Computed values

Crystal  Symmetry  System  Functional  Result  experiment
CsSnF₃  Cmcm  -  HSE06 hybrid DFT  calculated band gap 3.33 eV  -
BeMnCl₄  I4̄  double counting: following, kelvin: 600  PBEsol+DMFT at 600 K, paramagnetic  calculated energy gap of the paramagnetic state from dynamical mean-field theory 5.9 eV; maximum persistent local magnetic moment along one axis in the paramagnetic state (DMFT) 4.9 μ_B; largest single-axis instantaneous local moment from dynamical mean-field theory 4.87 μ_B  -
CuHgSbSe3  Cmc21  -  r2SCAN meta-GGA  ΔH_f -0.19 eV atom⁻¹  -
In  I4/mmm  +1.5% biaxial strain in the (110) plane  PBE+D4  volume per atom 26.0 Å³/atom  unstrained In (I4/mmm): volume = 25.49 Å³/atom (diffraction)
Sc₃NiC₄  Immm  wavelength: 550, thickness: 10  r2SCAN meta-GGA  chroma 7; total solar absorptance of a smooth, flat surface 52 %; visible light transmittance of a 10 nm thick film 45 %; width of the spectral range with hyperbolic behavior 0.23 eV  -
Hf₃TiS₈  P3̄m1  2D sheet, 3 layers thick  PET-OMAD-S+D3(BJ) (machine-learned potential)  cleaving energy 0.74 J/m2  -
GaBr₃  P6₃/mmc  -  r²SCAN+D4  average electron effective mass 1.13 m0  -
BaHgSbH  P4/nmm  -  DFT (PBEsol)  room-temperature resistivity 109.2 μΩ-cm  -
LuInGa₂O₆  P31m  -  DD-r²SCANH with spin-orbit coupling  E_g^dir − E_g (DD-r2SCANH) 0.00 eV  -
Cs₂PbF₆  Fm3̄m  -  r²SCAN+rVV10  calculated band gap 4.57 eV  -
Cs₂LiLaSb₂  P4̄m2  -  r²SCAN with spin-orbit coupling  r2SCAN spin splitting at the valence band maximum 0.000 meV; r2SCAN Rashba coefficient α_R at the valence band maximum 0.07 eV Å; r²SCAN spin-splitting energy ΔE at the CBM 5 meV; valley splitting at the valence band maximum (r2SCAN) 0.000 meV  -
Rb₂LiMoCl₆  P6̄m2  double counting: following, kelvin: 600  PBEsol+DMFT at 600 K, paramagnetic  calculated energy gap of the paramagnetic state from dynamical mean-field theory 1.0 eV; maximum persistent local magnetic moment along one axis in the paramagnetic state (DMFT) 2.7 μ_B; largest single-axis instantaneous local moment from dynamical mean-field theory 2.94 μ_B  -
MnPa₂O₆  Immm  -  r²SCAN+U  site magnetic moment (max.) 4.43 μ_B; volume magnetization μ_0M 0.00 T; energy of the lowest non-ferromagnetic order relative to the ferromagnetic state -3 meV per magnetic atom  -
Cs₂Mg(CO₃)₂  R3̄m  -  HSE06+D3  volume per atom 14.9 Å³/atom  -
BaTaO₂N  P3₁21  -  DFT (PBE)  calculated band gap 1.48 eV  BaTaO2N (perovskite, Pm-3m): optical gap = 1.9 eV (powder, 298 K, diffuse reflectance onset)
Zr₅Ti₉S₂₈  P2/m  -  HSE06 hybrid DFT  calculated min. direct gap 1.14 eV  -
TiSeS  P-3m1  -  r²SCAN+rVV10  volume per atom 20.7 Å³/atom  -
Cs₂LiPS₄  Imm2  temperature: 300  Boltzmann equation in r²SCAN  isotropic average of the lattice thermal conductivity at 300 K at the r2SCAN level 0.64 W/mK; lowest principal lattice thermal conductivity at 300 K from the phonon Boltzmann equation with r2SCAN force constants 0.42 W/mK; ratio of maximum to minimum directional lattice thermal conductivity at 300 K from the Boltzmann transport equation with the r2SCAN functional 2.03; mean phonon Γ/ω at 300 K (r2SCAN BTE) 6.7 %; relative coherence contribution to the lattice thermal conductivity at 300 K (BTE, r2SCAN) 16 %  -
NiRhF₆  R3̄  -  DFT (PBE)  net spin moment 0.38 μB/atom  -
Gd₂Ir₅SnSi₂  P4/mbm  -  r2SCAN meta-GGA  mass density 14.20 g/cm³; formation energy with respect to competing phases 84 meV/atom; E_coh 6.46 eV atom⁻¹; density of states at the Fermi level 0.28 per eV per atom  -
lithium niobite (LiNbO₂)  -  under 8 GPa  r2SCAN meta-GGA  calculated E_g (direct) 1.854 eV  -
Sr2Re6S11  R-3c  -  r2SCAN meta-GGA  volume per atom 20.1 Å³/atom  -
CaTa3Mo2N4  P21/m  (001) surface  DFT (PBE)  surface energy per unit area 0.57 J/m2  -
LaCeSc₂O₆  Pmc2₁  -  r²SCAN+U  mass density 5.83 g/cm³; formation energy with respect to competing phases 2 meV/atom  -